DFT results

With r2SCAN, we obtain for GaIn3P4 (P-43m) a specific heat at 300 K of 0.334 J/(g K).
Calculations on Mo2Ru6B (Fm-3m) with r2SCAN yield a colour CIELAB (L*) of 86, a colour CIELAB (a*) of 2, a colour CIELAB (b*) of 2 and a colour CIELAB (C*) of 3.
With HSE06, we obtain for FeZnRb6O5 (Cm) a sizes of the largest moments within atomic spheres (Fe) of 3.28 μB and a sizes of the largest moments within atomic spheres (O) of 0.14 μB.
Calculations on a complex of a boron substitutional and a germanium vacancy in germanium-I with HSE06 yield a binding energy (positive if they attract) (B_Ge(-1) + v_Ge(0) + h⁺ → B_Ge–v_Ge(0)) of 0.12 eV, a binding energy (positive if they attract) (B_Ge(-1) + v_Ge(0) → B_Ge–v_Ge(-1)) of -0.05 eV, a binding energy (positive if they attract) (B_Ge(-1) + v_Ge(-1) → B_Ge–v_Ge(-2)) of -0.28 eV and a binding energy (positive if they attract) (B_Ge(-1) + v_Ge(-2) → B_Ge–v_Ge(-3)) of -0.57 eV.
With r²SCAN+rVV10 shifted to the HSE06 gap, we obtain for TcHg2TlCl8 (P-1) a refractive index at long wavelengths of 2.25, an electronic permittivity of 5.05, a birefringence at long wavelengths of 0.558, a birefringence at 589 nm of 0.788 and an onset of direct absorption at 1 per μm of 1.97 eV.
Calculations on the (10-1) facet of Sn3HgSbP (P2_1/m) (Hg termination above Sn) with r²SCAN+rVV10 yield a surface energy of 0.43 J/m2.
Calculations on an antimony dopant on a tin site in SnAg2Se2S (Cmc2_1) with DD-RSH-CAM (remark: further charges may be stable) yield a transition level above valence band (+1/-1) of 0.54 eV and a transition level below conduction band (+1/-1) of 0.53 eV.
With PET-OMat-S (machine-learned potential), we obtain for RhTiP (Pnma) a formation energy of -1.14 eV/atom.
Calculations on Rh5Zr4Mg (P4/mmm) with r2SCAN yield a plasma frequency of 4.63 eV, a rms Fermi velocity of 4.44 ×10⁵ m/s, a resistivity times mean free path of 10.8 ×10⁻¹⁶ Ω m², a lowest plasma frequency of 2.83 eV, a highest plasma frequency of 5.31 eV and a resistivity times mean free path along best axis of 8.46 ×10⁻¹⁶ Ω m².
Calculations on GePO4F (Pnma) with r2SCAN yield an electron density of states mass of 0.52 m_e, an effective density of conduction states at 300 K of 9.3e+18 per cm³, a distance to the next conduction band of 1.32 eV, a hole mass of 3.9 m_e, a hole density of states mass of 6.3 m_e and an effective density of valence states at 300 K of 4e+20 per cm³.
Calculations on Tl4PbTe3 (I4/mcm) with HSE06 yield a calculated widest gap near the Fermi level of 0.414 eV and a calculated gap between filled and empty levels of 0.414 eV. In experiments on Tl4PbTe3 (I4/mcm), the band gap is 0.19 eV (tetragonal, single crystal, ellipsometry / UV-vis diffuse reflectance).
With HSE06, we obtain for PtMgY2O6 (P2_1/c) a calculated band gap of 3.96 eV.
With r2SCAN, we obtain for Al2Ga2La (I4/mmm) a bulk modulus of 78 GPa.
Calculations on C10H7N3O5Zn (Cc) with r²SCAN+rVV10 yield a calculated least direct gap of 3.70 eV.
Calculations on Ga3RhLa3Si2 (P-62m) with r2SCAN yield a nearest neighbours (Rh–Ga) of 2.73 Å, a nearest neighbours (Ga–Si) of 2.87 Å and a nearest neighbours (La–Rh) of 2.94 Å.
Calculations on holes in SbAsS3 (Pnma) with r²SCAN + SOC yield a highest power factor over relaxation time (300 K) of 15 ×10¹⁰ W/(m K² s), a highest power factor over relaxation time (600 K) of 27 ×10¹⁰ W/(m K² s) and a highest power factor over relaxation time (900 K) of 36 ×10¹⁰ W/(m K² s).